First-principles data

Sb2Se3 [P21/m], (010) surface, 8.0 Å film
functional: HSE06 hybrid DFT
surface ionization energy: 5.5 eV
measured: Sb2Se3 (orthorhombic, Pbnm setting, Pnma): surface ionisation energy 5.13 eV ((100) face, XPS valence band edge and secondary electron cut-off)

Fe3Si (110) on CoCr2O4 (110)
functional: r2SCAN+rVV10 with HSE06 band edges
remark: this method failed a lab check: a barrier's change between two metals on one substrate
electron barrier: 1.92 eV
hole barrier: 1.93 eV

Ca2HfO4 [Pbam]
functional: r2SCAN meta-GGA
shear modulus: 75.9 GPa
Young's modulus: 192 GPa
Poisson ratio: 0.27
density: 5.84 g/cm³
hydrostatic bulk modulus: 135 GPa
universal anisotropy index: 0.48

P2Se3 [C2/m]
functional: r2SCAN+rVV10
energy of formation: 0.0 eV per atom

ordered GaSb0.125As0.875 [F-43m], arsenic vacancy, site 24g at 0.0 0.25 0.25, in the growth that favours it most
functional: r2SCAN with HSE06 band edges
remark: further charges may be stable
formation energy with Fermi level at valence band top (charge +1): 1.78 eV
formation energy with Fermi level at valence band top (charge 0): 2.69 eV

1T-HfSe2 [P-3m1], +1% uniaxial strain along [0001]
functional: TPSSh
calculated smallest direct gap: 2.075 eV
measured: unstrained HfSe2 (1T, P-3m1): smallest direct gap 2.02 eV (reflectivity)

HfSn2S4Se2 [C2/m], 2D form, 2 layers
functional: BEEF-vdW
cleavage energy: 0.2 J/m²

magnesium tin nitride [Pna21]
functional: r2SCAN meta-GGA
bulk modulus: 133 GPa

ordered Al0.75In0.25N [Pm-3m]
functional: HSE06+BSE
reflectance at 589 nm: 17.02 %
refractive index at 589 nm: 2.405

CaH4I2O10·4H2O [C2/c]
functional: r2SCAN+rVV10
mean Bader charge (Ca): 1.67 e
mean Bader charge (H): 0.64 e
mean Bader charge (I): 3.59 e
mean Bader charge (O): -1.18 e

Ca4MgGa [C2/c]
functional: r2SCAN meta-GGA
quadrupole coupling size (Ga): 37.6 MHz
highest NQR line (Ga): 19.8 MHz

Sr3Cu2Sc2O5Se2 [I4/mmm]
functional: r2SCAN meta-GGA
distance to the next valence band: 0.00 eV

Zr6AgAu [I4/mmm]
functional: r2SCAN meta-GGA
remark: metallic, and in good metals electrons carry most of the heat
bulk over shear modulus: 2.34
longitudinal sound speed: 4.58 km/s
transverse sound speed: 2.39 km/s
mean sound speed: 2.67 km/s
Debye temperature: 286 K
minimum lattice thermal conductivity: 0.67 W/(m K)

yttrium oxide carbodiimide [P63/mmc]
functional: HSE06 hybrid DFT
calculated least direct gap: 5.19 eV

KAlP2O7 [P21/c]
functional: r2SCAN meta-GGA
volume: 12 Å³ per atom
measured: volume 12.34 Å³/atom (diffraction)

lithium nitridoferrate(III) [Ibam]
functional: HSE06 hybrid DFT
calculated band gap: 3.1 eV